DFT results

Calculations on intermetallic Ir4CuAuZn6 (C2/m, No. 12) with HSE06 hybrid DFT yield a calculated band gap of 0.00 eV.
With r2SCAN meta-GGA, we obtain for the (11-2) face of silver gallium tin oxide AgGa16Sn7O32 (Cm, No. 8) (remark: may be polar) a surface formation energy of 0.92 J/m^2.
With r²SCAN+U, we obtain for AgZnCrF6 (P-31c) an average phonon frequency of the Ag atoms of 83 cm-1, an average phonon frequency of the Zn atoms of 184 cm-1, an average phonon frequency of the Cr atoms of 335 cm-1 and an average phonon frequency of the F atoms of 300 cm-1.
With r2SCAN meta-GGA, we obtain for InGa4Sn (P6/mmm) an absorption cross section per unit volume of a small sphere in water from 400 to 700 nm of 5.9 μm²/μm³ and an absorption cross section per unit volume of a small sphere in water from 700 to 1350 nm of 2.5 μm²/μm³.
With r2SCAN meta-GGA, we obtain for CInZr2 MAX phase an average on-site IFC (Zr) of 229 N/m, an average on-site IFC (In) of 75 N/m and an average on-site IFC (C) of 207 N/m.
With r2SCAN meta-GGA, we obtain for intermetallic YZnIn6 (P4/mmm, No. 123) an average QTAIM charge of Y of 1.48 e, an average QTAIM charge of Zn of -0.05 e and an average QTAIM charge of In of -0.24 e.
Calculations on a boron vacancy in stillwellite-type barium borophosphate (defect formation energy minimized over growth conditions) with r²SCAN with HSE06 band edges yield a defect formation energy at the valence band maximum (q = +1) of 2.86 eV, a defect formation energy at the valence band maximum (q = 0) of 4.29 eV, a defect formation energy at the valence band maximum (q = -1) of 6.93 eV, a defect formation energy at the valence band maximum (q = -2) of 9.06 eV and a defect formation energy at the valence band maximum (q = -3) of 12.18 eV.
With HSE06 hybrid DFT, we obtain for CoMoO3(SeO3)·H2O (P-1, No. 2) a largest absolute integrated magnetization in any Co atomic sphere of 2.64 Bohr magnetons.
With r2SCAN meta-GGA, we obtain for NbW4Mo3 (Pmmm) a CIELAB lightness L* of 80, an a* (CIELAB colour) of 2, a CIE 1976 b* coordinate of 1 and a C* of 2.
With r²SCAN with spin–orbit coupling, we obtain for the gallium aluminum phosphide GaAlP2 (P-4m2, No. 115) an intrinsic a-axis thermopower at 900 K of -68 uV/K and an intrinsic Seebeck coefficient along the c axis at 900 K of -142 uV/K.
Calculations on the strontium copper selenide SrCu2Se2 (Pnma, No. 62) with r2SCAN meta-GGA yield an electron DOS mass mde of 0.19 mₑ, a conduction-band effective DOS at 300 K of 2.1e+18 per cm³, an energy separation between the two lowest conduction bands of 0.58 eV, an effective mass of holes of 0.66 mₑ, a DOS effective mass m*_DOS (holes) of 1.1 mₑ and an effective density of states in the valence band at 300 K of 2.8e+19 per cm³.
Calculations on C8H16N2O8S2 (P-1, No. 2) (3 GPa) with HSE06+D3 yield a volume per atom of 8.2 Å³ per atom. When C8H16N2O8S2 (P-1) at ambient pressure is measured, the volume is 9.32 Å³/atom (295 K, diffraction).
Calculations on a bcc tungsten(100)/triclinic HZO(001) [baddeleyite (001)] junction with r²SCAN+rVV10 (remark: this method failed a lab check: work of separation) yield an interfacial work of separation of 2.75 J/m^2.
With r2SCAN meta-GGA, we obtain for the hafnium molybdenum germanide Hf2MoGe2 (P4/mbm, No. 127) a ΔHf of -0.66 eV per atom.
With r2SCAN meta-GGA, we obtain for Ba2Cu3O4F2 (I4/mmm) (at 300 K) a median group velocity of heat-carrying phonons along the direction of highest thermal conductivity of 2.1 km s⁻¹ and a τ_median of heat carriers along the axis of largest κ of 1.0 ps.
Calculations on Y2Fe2Ga (Immm) (on the lattice of Y2Ru2Ga) with PBEsol+DMFT yield a calculated band gap of 0.00 eV.
With r²SCAN+rVV10, we obtain for FMgO2Sb (P2_1/m, No. 11) (under uniaxial strain of +1% in the [001] direction) (remark: without LO-TO splitting) a maximum zone-center phonon frequency (no LO-TO splitting) of 685 cm-1.
Calculations on cobalt(III) fluoride (I4/mcm, No. 140) with r²SCAN+U yield an electron DOS mass mde of 34 mₑ, a conduction-band effective DOS at 300 K of 5e+21 per cm³, an E(next same-spin CB) − E(lowest CB) of 0.00 eV, an effective mass of holes of 15 mₑ, a DOS effective mass m*_DOS (holes) of 24 mₑ and an effective density of states in the valence band at 300 K of 3e+21 per cm³.
With r2SCAN meta-GGA, we obtain for the scandium platinum germanide ScPt5Ge (P4/mmm, No. 123) an ωp of 4.37 eV, a root-mean-square Fermi velocity of 6.21 ×10⁵ m/s, a ρ·λ of 18.4 ×10⁻¹⁶ Ω m², a smallest principal plasma frequency of 3.69 eV, a plasma frequency along the direction where it is highest of 4.68 eV and a product of resistivity and electron mean free path along the most favourable axis of 15.8 ×10⁻¹⁶ Ω m².
Calculations on I-42d ZnGeP2(100) on Pnma MoO3(100) with r²SCAN+rVV10 with HSE06 band edges yield an Ev(ZnGeP2) - Ev(MoO3) of 2.63 eV and an Ec(ZnGeP2) - Ec(MoO3) of 1.29 eV.
With r²SCAN+rVV10, we obtain for Cs2S2SeSn (C2/m, No. 12) a second-order elastic constant C11 of 26.7 GPa, a second-order elastic constant C12 of 5.4 GPa, a second-order elastic constant C13 of 13.5 GPa, a second-order elastic constant C22 of 36.9 GPa, a second-order elastic constant C23 of 5.4 GPa and a second-order elastic constant C33 of 39.1 GPa.
Calculations on n-type conduction in AgF5Se (Cc, No. 9) with r²SCAN with spin–orbit coupling yield a peak relaxation-time-normalized power factor at 300 K of 9.8 ×10¹⁰ W/(m K² s), a peak relaxation-time-normalized power factor at 600 K of 20 ×10¹⁰ W/(m K² s) and a peak relaxation-time-normalized power factor at 900 K of 26 ×10¹⁰ W/(m K² s).
Calculations on GaAl3N4 (Pmn21) with r2SCAN meta-GGA yield a low-frequency dielectric constant of 8.6.
With r2SCAN meta-GGA, we obtain for intermetallic Mg2Ag3Ga2 (C2/m, No. 12) a D(EF) of 0.24 per eV per atom.